Computed values

BaPbCdO2Br2 (No. 8)
functional: HSEsol
calculated E_g (direct): 3.703 eV

BaLuTe2F (No. 123)
functional: WC
calculated E_g (direct): 0.634 eV

Th2S2SeH2 (No. 166), two-dimensional structure, 2 layers
functional: HSE06+D3(BJ)
calculated E_g (direct): 3.745 eV
orientationally averaged effective hole mass (harmonic average): 0.987 m_e

Na2CaBr4 (No. 139)
functional: DD-PBE0
calculated E_g (direct): 6.005 eV

LuAlWO6 (No. 149), on the lattice of LaAlWO6
functional: HSE06
calculated E_g (direct): 4.582 eV

AlBP2 (No. 115), -1% uniaxial strain along [110]
functional: HSE06
calculated E_g (direct): 1.521 eV

Zn2CdHgS3Se (Amm2), +2.25% biaxial strain in the (100) plane
functional: ωB97X
calculated E_g (direct): 5.781 eV
ΔE vs. the undeformed cell: 7.634 meV/atom
average in-plane stress (tensile positive): 2.666 GPa

NaMg2AlSeS3 (No. 8), -1% biaxial strain in the (010) plane
functional: CAM-B3LYP
calculated E_g (direct): 7.057 eV

Sr2AlNbO6 (No. 225), +3% biaxial strain in the (111) plane, other dimensions held
functional: LDA
calculated E_g (direct): 2.878 eV

BaAuBiSe3 (P21/m), (010) surface, 4.2 Å film
functional: r2SCAN
remark: doubtful: the cells may differ in a second way, such as a distortion that only some of them made, so their differences needn't come from the stated change
calculated E_g (direct): 1.740 eV

ordered In0.5Ga0.5N (No. 166), at 1.5 GPa
functional: PBEsol
calculated E_g (direct): 0.646 eV
measured: In0.5Ga0.5N (alloy, wurtzite, P63mc): band gap 1.75 eV (film, 295 K, optical absorption)

ZrPt3S8 (No. 164), on the lattice of TiPt3S8
functional: PBEsol
calculated E_g (direct): 0.901 eV